First-principles data

Task: estimate the RPBE result for erbium aluminium garnet (Er$_{3}$Al$_{5}$O$_{12}$) (Ia$\bar{3}$d, No. 230).
Answer: heat of formation -3.1 eV/atom

Task: estimate the r2SCAN result for Ag$_{5}$VS$_{4}$Cl$_{2}$ (Amm2, No. 38).
Answer: heat of formation -0.5 eV/atom

Q: What does r²SCAN+rVV10 give for Cs$_{10}$AlO$_{5}$ (Pnnm, No. 58)?
A: The heat of formation is -1.4 eV/atom.

Q: What does HSE06 give for D023 zirconium trialuminide?
A: The heat of formation is -0.6 eV/atom.
In experiments on it, the formation enthalpy is -206 kJ/mol, or -0.535 eV per atom (at 298 K, by solution calorimetry).

Task: estimate the r²SCAN+rVV10, corrected for spin-orbit coupling result for beta-Ti$_{3}$Au.
Answer: heat of formation -0.4 eV/atom

Task: estimate the r2SCAN result for CaZrPt$_{2}$ (P4/mmm, No. 123).
Answer: heat of formation -1.1 eV/atom

Task: estimate the r²SCAN-L result for Ba2Ca7 (P-31m) (remark: doubtful: it includes the strain energy of another functional's geometry).
Answer: heat of formation 0.0 eV/atom

Q: What does r²SCAN+D3(BJ) give for In3BP3Sb (Amm2)?
A: The heat of formation is -0.1 eV/atom.